Computed values

Ga$_2$O$_3$ glass, hafnium replacing gallium (HfGa), mean over sites; r2SCAN (remark: the same calculation in HSE06 failed its lab check; a learned potential made the glass); charge-state transition level (1+/1-) referenced to the VBM: 2.95 eV
LaAu2Si2 (I4/mmm); WC; formation enthalpy: -0.71 eV per atom
hexagonal DyAuIn (No. 189); r2SCAN; a-axis resistivity at 300 K: 110 uOhm cm; c-axis resistivity at 300 K: 17 uOhm cm
monoclinic HfSnF$_6$ (No. 13); r2SCAN+rVV10; E$_{hull}$: 0.0 meV per atom; cohesive energy of the solid: 5.43 eV per atom; mass density: 6.41 g/cm³; formation energy with SOC: -3.485 eV per atom
4H-SnS$_2$, +5.4% shear strain between [0001] and [1-100]; LDA (remark: without LO-TO splitting); ω$_{max}$(Γ): 354 cm^-1; vs expt.: unstrained SnS2 (P-3m1): highest zone-centre phonon = 339 cm⁻¹ (single crystal, room-temperature far-infrared reflectivity)
Al on N-terminated diamond(110); r2SCAN with HSE06 band edges (remark: this method failed its lab check); electron Schottky barrier: 3.69 eV; hole Schottky barrier: 1.60 eV
orthorhombic La$_2$TiO$_5$ (No. 62); HSEsol; net magnetization: 0.00 μB/atom
orthorhombic ScAlN$_2$ (No. 26), nitrogen vacancy defect (VN), site 2a at 0 0.18 0.56; r2SCAN with HSE06 band edges; zero-phonon line (ZPL) for hole capture at q = 0: 2.80 eV; relaxation energy for hole capture in charge state 0: 0.57 eV; mean phonon energy ħω for hole capture at q = 0: 63 meV; lower bound on the Huang–Rhys factor S for hole capture in charge state 0: 9.0; classical NMP hole-capture barrier (initial charge state 0): 2.18 eV; peak emission energy E$_{em}$ for hole capture at charge 0 (if radiative): 2.23 eV
rhombohedral Dy$_2$AuAl$_6$Si$_4$ (10$\bar{1}$1) surface (No. 166), outermost layer Dy, subsurface Al; r2SCAN; isotropic surface stress f (tensile positive): 0.5 N/m
rhombohedral Sc$_4$Cu$_2$AgZn (No. 166); r2SCAN; stiffness matrix element C$_{11}$: 153 GPa; stiffness matrix element C$_{12}$: 63.2 GPa; stiffness matrix element C$_{13}$: 54.7 GPa; stiffness matrix element C$_{33}$: 159 GPa; stiffness matrix element C$_{44}$: 37.2 GPa; stiffness matrix element C$_{14}$: -13.3 GPa
trigonal HgSe (No. 154), +1.6% uniaxial strain along [1-100]; r2SCAN (remark: doubtful: two programs disagree under PBEsol); harmonic mean of the directional hole effective masses: 1.033 mₑ; vs expt.: unstrained HgSe (zinc blende, F-43m): hole mass = 0.78 m_e
tetragonal KFe$_4$N$_4$ (No. 87), double counting: fixed, bands: r2scan, kelvin: 600; r2SCAN+DMFT at 600 K with a fixed double counting, paramagnetic; DMFT-calculated electronic gap of the paramagnet: 0.0 eV; largest persistent on-site moment along one axis in the paramagnetic DMFT solution: 1.08 Bohr magnetons; largest instantaneous local magnetic moment along one axis from DMFT: 2.17 Bohr magnetons
multilayer Ti$_3$C$_2$ MXene; r2SCAN; volume: 12.3 Å³ per atom
tetragonal Cd$_2$SeS (No. 122); r2SCAN + spin-orbit coupling; undoped thermopower S at 900 K with relaxation time inversely proportional to the DOS: -676 uV/K
hexagonal Sc$_6$MnBi$_2$ (No. 189); r2SCAN; DOS at the Fermi level (SOC included): 0.42 per eV per atom
BaNiSbH2 (P63/mmc); r2SCAN; modulus of the nickel nuclear quadrupole coupling e²Qq/h: 0.894 MHz; highest Ni NQR frequency: 0.447 MHz; principal component of the electric field gradient at the antimony site: 1.12 ×10²¹ V/m²; EFG asymmetry parameter η at the Sb site: 0.00; modulus of the antimony nuclear quadrupole coupling e²Qq/h: 14.7 MHz; highest Sb NQR frequency: 4.41 MHz